{"compound": "CoF6Ge", "space_group": "R-3, no. 148", "method": "r²SCAN+U", "total magnetic moment per atom [μB per atom]": 0.0}
{"compound": "NiPt6Ru", "space_group": "C2/m, no. 12", "method": "DFT (r2SCAN)", "total magnetic moment per atom [μB per atom]": 0.5}
{"compound": "Co4PtNi", "space_group": "P6/mmm", "method": "DFT-LDA", "total magnetic moment per atom [μB per atom]": 1.3}
{"compound": "BaB8", "space_group": "P4/mmm", "method": "DFT (r2SCAN)", "total magnetic moment per atom [μB per atom]": 0.0}
{"compound": "Pd2MnGa", "space_group": "I4/mmm", "method": "DFT (r2SCAN)", "total magnetic moment per atom [μB per atom]": 1.1}
{"compound": "Cr2S2Se2Zn", "space_group": "F-43m, no. 216", "method": "DFT (r2SCAN)", "total magnetic moment per atom [μB per atom]": 0.0}
{"compound": "β2-F6Na2U", "method": "PBEsol+SOC", "total magnetic moment per atom [μB per atom]": 0.2}
{"compound": "gamma-nickel", "method": "HSEsol", "total magnetic moment per atom [μB per atom]": 0.8, "measured": "saturation moment per atom 0.6 μB (bulk value)"}
{"compound": "AlCd2Pt5Si7", "space_group": "Imm2, no. 44", "method": "DFT (r2SCAN)", "total magnetic moment per atom [μB per atom]": 0.0}
{"compound": "FePt5", "space_group": "P4/mmm, no. 123", "method": "DFT (PBEsol)", "total magnetic moment per atom [μB per atom]": 0.6}
{"compound": "CScY", "space_group": "P21/m, no. 11", "method": "r²SCAN+rVV10", "total magnetic moment per atom [μB per atom]": 0.1}
{"compound": "Fr3Te3Ti", "space_group": "C2/m, no. 12", "method": "r²SCAN+rVV10", "total magnetic moment per atom [μB per atom]": 0.0}
{"compound": "I8MnTl6", "space_group": "P-31m, no. 162", "method": "r²SCAN+U+rVV10", "total magnetic moment per atom [μB per atom]": 0.3}
{"compound": "gadolinium oxynitrate", "space_group": "Aem2, no. 39", "method": "DFT (r2SCAN)", "total magnetic moment per atom [μB per atom]": 0.0}
{"compound": "CoNi12Rh3", "space_group": "P4/mmm, no. 123", "method": "DFT (r2SCAN)", "total magnetic moment per atom [μB per atom]": 0.9}
{"compound": "AgC2NaO6", "space_group": "R-3, no. 148", "method": "DFT (r2SCAN)", "total magnetic moment per atom [μB per atom]": 0.2}
{"compound": "GeI6U", "space_group": "C2/m, no. 12", "method": "r²SCAN+rVV10", "total magnetic moment per atom [μB per atom]": 0.0}
{"compound": "NbNi2Pt8", "space_group": "C2/m", "method": "DFT (r2SCAN)", "total magnetic moment per atom [μB per atom]": 0.3}
{"compound": "AuGa24In7O48", "space_group": "P1, no. 1", "method": "hybrid DFT (HSE06)", "total magnetic moment per atom [μB per atom]": 0.0}
{"compound": "Na5Nd4Ge4O16F", "space_group": "I-4", "method": "DFT (r2SCAN)", "remark": "4f moments left out", "total magnetic moment per atom [μB per atom]": 0.0}
{"compound": "NaO12Pu4", "space_group": "P-1, no. 2", "method": "r²SCAN+U", "total magnetic moment per atom [μB per atom]": 0.4}
{"compound": "Mg2O5Ta2", "space_group": "P-1, no. 2", "method": "DFT (r2SCAN)", "total magnetic moment per atom [μB per atom]": 0.0}
{"compound": "B6Co20Mn3", "space_group": "Fm-3m, no. 225", "method": "DFT (r2SCAN)", "total magnetic moment per atom [μB per atom]": 1.3, "measured": "B6Co20Mn3 (alloy, Fm-3m): saturation moment per atom 0.6931 μB (6 K, SQUID magnetometry)"}
{"compound": "CMgSc3", "space_group": "P63/mmc, no. 194", "method": "DFT (r2SCAN)", "total magnetic moment per atom [μB per atom]": 0.2}